DFT results

With DFT-r2SCAN, we obtain for InNbO3 (R3m, no. 160) a mean atomic volume of 13.7 Å^3/atom.
With DFT-PBEsol, we obtain for ordered Sn0.25Ge0.5Si0.25C (Aem2, no. 39) a mean atomic volume of 12.4 Å^3/atom.
With DFT-r2SCAN, we obtain for Sr2ZnIn8 (P4/mmm) a mean atomic volume of 26.9 Å^3/atom.
Calculations on TeSe2 (R-3m, no. 166) ((0001)-plane biaxial strain: +2%) with CHGNet 0.3.0+D3(BJ) (machine-learned potential) (remark: doubtful: it relaxed to a cell whose proportions differ from the given one's by over 8%) yield a mean atomic volume of 26.0 Å^3/atom.
With r²SCAN+rVV10, we obtain for CsBiSe2 (C2/c, no. 15) a mean atomic volume of 40.5 Å^3/atom.
With DFT-r2SCAN, we obtain for KCdPdF6 (Imma, no. 74) a mean atomic volume of 15.4 Å^3/atom.
Calculations on K2PdH2 (I4/mmm, no. 139) with DFT-PBEsol yield a mean atomic volume of 20.1 Å^3/atom.
Calculations on Na3FeSc2Ir2O9 (R3m, no. 160) with DFT-r2SCAN yield a mean atomic volume of 11.3 Å^3/atom.
With SevenNet-0 (machine-learned potential), we obtain for TiSi3O8 (P2/m) (+1.5% biaxial strain in the (001) plane) a mean atomic volume of 8.8 Å^3/atom.
Calculations on NbPd2 (Immm, no. 71) ((100)-plane biaxial strain: -2%) with PET-OMat-S (machine-learned potential) yield a mean atomic volume of 15.7 Å^3/atom.
Calculations on ordered Ga0.5Al1.5NBi (Cmm2, no. 35) with DFT-HSE06 yield a mean atomic volume of 19.9 Å^3/atom.
With DFT-r2SCAN, we obtain for ZrTi4In3 (P4/mmm, no. 123) a mean atomic volume of 19.6 Å^3/atom.
With DFT (LDA), we obtain for Cu2ZnCl4 (P-42m, no. 111) a mean atomic volume of 19.5 Å^3/atom.
With DFT (LDA), we obtain for AlB2N3 (Imm2, no. 44) (5 GPa) a mean atomic volume of 7.0 Å^3/atom.
In experiments on Hg7O3Cl2 (Pbcm), the volume is 22.09 Å³/atom (diffraction). With DFT-PBEsol, we obtain for hanawaltite (Hg7O3Cl2) a mean atomic volume of 22.1 Å^3/atom.
Experimentally, AgSbTe2 (P4/mmm) has a volume of 27.91 Å³/atom (293 K, diffraction). Calculations on AgSbTe2 (silver antimony telluride) (Amm2, no. 38) with mBEEF yield a mean atomic volume of 27.0 Å^3/atom.
With DFT-r2SCAN, we obtain for Ta2Nb6V (P-1, no. 2) a mean atomic volume of 17.6 Å^3/atom.
Calculations on RaMoF5 (P212121, no. 19) with r²SCAN+U yield a mean atomic volume of 15.8 Å^3/atom.
In experiments on Li2CuW2O8 (P-1), the volume is 10.64 Å³/atom (diffraction). With DFT-r2SCAN, we obtain for Li2CuW2O8 (P-1, no. 2) a mean atomic volume of 10.7 Å^3/atom.
Calculations on Sr2MgAu3Ge4 (P-4m2, no. 115) with DFT-r2SCAN yield a mean atomic volume of 21.7 Å^3/atom.
With MACE-MPA-0 (machine-learned potential), we obtain for RhCo3Ag3Pt (P-4m2) a mean atomic volume of 14.7 Å^3/atom.
With DFT-r2SCAN, we obtain for CaCu6Ga6 (Immm) a mean atomic volume of 14.4 Å^3/atom.
With r²SCANh, we obtain for Ag24(NO4)(PO4)7 (I23, no. 197) a mean atomic volume of 13.4 Å^3/atom.
Calculations on Cu3SnSb (P21/m, no. 11) with DFT-r2SCAN yield a mean atomic volume of 17.0 Å^3/atom.